1. PtSeS in R-3m, No. 166: r²SCAN+rVV10 second-order elastic constant C11 171 GPa, second-order elastic constant C12 58.4 GPa, second-order elastic constant C13 21.6 GPa, second-order elastic constant C33 31.3 GPa, second-order elastic constant C44 13.5 GPa, second-order elastic constant C14 2.2 GPa
2. ZrCu2Al5 in I4/mmm, No. 139: r2SCAN meta-GGA shear modulus G 78.7 GPa, modulus of elasticity 194 GPa, Poisson ratio 0.23, crystal density 4.88 g/cc, bulk modulus B 121 GPa, elastic anisotropy index Aᵁ 0.34
3. alpha-TiNBr in Pmmn, at 300 K: r²SCAN+rVV10 median speed of the phonons responsible for heat conduction along the hardest heat-flow direction 1.6 km s⁻¹, median lifetime of heat-carrying phonons along the direction of lowest thermal conductivity 59 ps
4. La4IrAg3 in P4/mmm, No. 123: r2SCAN meta-GGA crystal density 8.40 g/cc
5. Cs2PtF6 in P-3m1, No. 164, absolute temperature 300 K: r2SCAN meta-GGA lattice thermal conductivity κL 0.87 W m-1 K-1, lattice thermal conductivity without isotope scattering 0.87 W m-1 K-1, lattice thermal conductivity κL for 100 nm grains 0.79 W m-1 K-1, lattice thermal diffusivity (D_lat) 0.45 mm²/s, volumetric heat capacity at constant volume 1.92 MJ/(m³ K), heat-capacity-weighted anharmonic linewidth (% of frequency) 7.8
6. V2Fe4GeSi in P4/mmm: r2SCAN meta-GGA N(EF) 0.35 per eV per atom
7. Mn4N in Pm-3m, No. 221: r2SCAN meta-GGA (remark: doubtful) volume 12.6 A^3/atom; vs experiment: volume 11.57 Å³/atom (diffraction)
8. SrSnCl4 in I-4m2: r²SCAN+rVV10 electric field gradient (EFG) Vzz at strontium nuclei 0.35 ×10²¹ V/m², Sr quadrupolar asymmetry parameter ηQ 0.00, absolute value of the nuclear quadrupole coupling constant of strontium 2.60 MHz, highest Sr NQR frequency 0.433 MHz, electric field gradient (EFG) Vzz at tin nuclei -0.93 ×10²¹ V/m², Sn quadrupolar asymmetry parameter ηQ 0.00
9. Mg5B3O9F in Cm, No. 8: HSE06 hybrid DFT calculated minimum direct band gap 6.212 eV
10. Sn9Si in R3m, No. 160: MS-B86bl electronic density of states near the Fermi level (within about 0.2 eV) 0.055 states/eV per atom
11. Ag2ZnIn2S5 in Cm, No. 8: HSE06 + SOC undoped electrical conductivity over relaxation time along the best-conducting direction at 900 K 0.0034 ×10¹⁸ per Ω m s, second-highest principal conductivity over scattering time at 900 K without doping 0.0023 ×10¹⁸ per Ω m s, undoped σ/τ along the least conducting axis at 900 K 0.0021 ×10¹⁸ per Ω m s
12. Y3Co4Ga4 in I-43m: r2SCAN meta-GGA ħω_p 1.74 eV, square root of the mean-square Fermi velocity 1.77 ×10⁵ m/s, bulk resistivity × electron mean free path 30.5 ×10⁻¹⁶ Ω m²
13. LiAgAlInS4 in I-4, No. 82: HSE06 hybrid DFT elastic stiffness c33 67.31 GPa, elastic stiffness c44 29.31 GPa, Voigt-Reuss-Hill Poisson ratio ν_VRH 0.320, aggregate compressional wave velocity VP 4.656 km s⁻¹, transverse sound velocity vt of the polycrystalline aggregate 2.394 km s⁻¹, Debye temperature ΘD from the average sound velocity 284.4 K
14. Sr2ZnTaO6 in R-3, No. 148, (3-1-21) surface: r²SCAN+D3 surface energy per unit area 1.05 J/m2
15. BaHgSe2 in Pmc2_1, No. 26, selenium vacancy, under growth conditions most conducive to the defect, on the 2a site at (0, 0.23, 0.62): r²SCAN+rVV10 with HSE06 band edges (remark: further charges may be stable) E_f(q = +2, EF = E_VBM) -0.51 eV, E_f(q = +1, EF = E_VBM) 0.75 eV, E_f(q = 0, EF = E_VBM) 1.50 eV, E_f(q = -1, EF = E_VBM) 2.68 eV, E_f(q = -2, EF = E_VBM) 3.73 eV
16. Na3ScNp2S6 in C2/m: r2SCAN meta-GGA magnetic moment per atom 0.67 μ_B/atom